Formula, Symmetry, Case, Theory, Remark, Result, lab value
Pb2NiTeO6, Fm-3m, -, r2SCAN+U, -, energy above hull 53 meV/atom; density 9.13 g/cm³; formation energy with spin-orbit coupling -1.205 eV/atom, -
MnZn2, P-62m, -, r²SCAN, -, plasma frequency 3.91 eV; rms Fermi velocity 4.95 ×10⁵ m/s; resistivity times mean free path 17.8 ×10⁻¹⁶ Ω m²; lowest plasma frequency 3.72 eV; highest plasma frequency 4.27 eV; resistivity times mean free path along best axis 15.1 ×10⁻¹⁶ Ω m², -
BaMg7Al5, Imm2, -, r²SCAN, -, interband ε2 (0.5 eV) 127; interband ε2 (0.75 eV) 90; interband ε2 (1 eV) 64; interband ε2 (1.25 eV) 48; interband ε2 (1.5 eV) 37; interband ε2 (2 eV) 22, -
BeCdSi2As4, I-4, electron carriers, r2SCAN with spin–orbit coupling, -, Seebeck coefficient at 600 K (doping 1e+18 per cm³) -623 μV/K; Seebeck coefficient at 600 K (doping 1e+19 per cm³) -426 μV/K; Seebeck coefficient at 600 K (doping 1e+20 per cm³) -240 μV/K; Seebeck coefficient at 600 K (doping 1e+21 per cm³) -106 μV/K, -
CaPb2Hf3O9, Cmmm, at 4.5 GPa, GGA-PBEsol, doubtful, hole mass (harmonic mean over directions) 1.625 m_e, -
AlB2-type TiB2, P6/mmm, -, r2SCAN+SOC, -, volume 9 Å³ per atom, volume 8.59 Å³/atom (diffraction)
Sr2CdIrO6, C2/m, -, r²SCAN, -, formation energy -1.9 eV per atom, -
C6H12CaO14P2, P-1, -, GW (G0W0@r2SCAN), -, theoretical band gap 6.8 eV, -
Ti3N2S, P63/mmc, -, r²SCAN, -, mean Bader basin volume (Ti) 8.4 Å³; mean Bader basin volume (N) 11.8 Å³; mean Bader basin volume (S) 18.0 Å³, -
RhGa4Al, I4/mcm, "Al-site Fe, with 12.5% iron", r²SCAN, -, density of states within about 0.4 eV of the Fermi level 0.342 states/eV per atom; spin polarisation near the Fermi level 1.77 %; net spin moment of the cell 2.633 μB; largest spin moment on one atom 3.049 μB, -
NbFeCo4, F-43m, "neutral missing Nb atom, 24-atom simulation cell", r²SCAN, -, mean outward shift of the defect site's first shell of neighbours -0.053 Å; largest shift of a host atom 0.091 Å, -
Fe2TiO5, C2/c, temperature: 600 K, r2SCAN+U, -, lattice thermal conductivity (a) 2.9 W/(m K); lattice thermal conductivity (b) 3.0 W/(m K); lattice thermal conductivity (c) 3.1 W/(m K), -
wolframite-type MnMoO4, -, -, r2SCAN+D4, -, lattice constant a 4.723 Å; lattice constant b 5.701 Å; lattice constant c 4.933 Å; cell angle β 90.55 degrees, -
CsRb2CrO4, I-42m, -, r2SCAN+U, -, mean Bader basin volume (Cs) 35.9 Å³; mean Bader basin volume (Rb) 26.0 Å³; mean Bader basin volume (Cr) 8.0 Å³; mean Bader basin volume (O) 18.9 Å³, -
CoNi2Si6, C2/m, "(100) surface plane, thickness t = 5.7 Å", r²SCAN, -, mean distance to the nearest neighbour 2.297 Å; distance between the film's outermost nuclei 3.921 Å; shortest distance between two atoms 2.269 Å, -
Cr3Si-type Nb3Si, -, +2% (001) biaxial strain, r²SCAN, -, density 7.495 g/cm³; mean distance to the nearest neighbour 2.616 Å; shortest distance from Si to its first shell of neighbours 2.840 Å; longest distance from Si to its first shell of neighbours 2.897 Å; strain normal to the (001) plane -1.405 %, unstrained Nb3Si (Ni3P type): density 7.3 g/cm³